When Cd1 Pb3 Sn2 Te6 [C2/m] (under an applied pressure of 1.5 GPa) is calculated with r2SCAN meta-GGA, the volume is 32 Å³ per atom.
When Hg2 Se3 Zn1 [Cc] is calculated with r2SCAN+rVV10, the volume is 27 Å³ per atom.
We ran Stillinger-Weber (force field) on Cd5 S1 Se5 Zn1 [P3m1] (-1% isotropic strain within the (0001) plane) and found that its volume is 26 Å³ per atom.
When Bi2 Ca2 O2 Sr3 [P-4m2] is calculated with HSE06 hybrid DFT, the volume is 27 Å³ per atom.
When Li1 Pt4 Sc5 [P4/mmm] is calculated with r2SCAN meta-GGA, the volume is 18 Å³ per atom.
We ran HSE06 hybrid DFT on CsSrH2F [P4/mmm] (at 1 GPa) and found that its volume is 22 Å³ per atom.
We ran r2SCAN+rVV10 on Ba1 Br2 O6 [Pa-3] and found that its volume is 18 Å³ per atom. Measurements on Ba1 Br2 O6 (C2/c) find a volume of 17.99 Å³/atom (diffraction).
When Ca3Ta2O8 [Cmce] is calculated with r2SCAN meta-GGA, the volume is 15 Å³ per atom.
When TiNiCo2Al10 [I4/mmm] is calculated with EAM (force field) (remark: doubtful: it relaxed to a cell whose proportions differ from the given one's by over 8%), the volume is 17 Å³ per atom.
We ran r2SCAN meta-GGA on O5 Pb1 Si1 Ti1 [C2/c] and found that its volume is 12 Å³ per atom.
We ran AM05 on YAu3Si2 [P6/mmm] and found that its volume is 18 Å³ per atom.
When Cr2 N1 [Pbcn] is calculated with r2SCAN meta-GGA, the volume is 10 Å³ per atom. Measurements on Cr2 N1 (P-31m) find a volume of 9.97 Å³/atom (diffraction).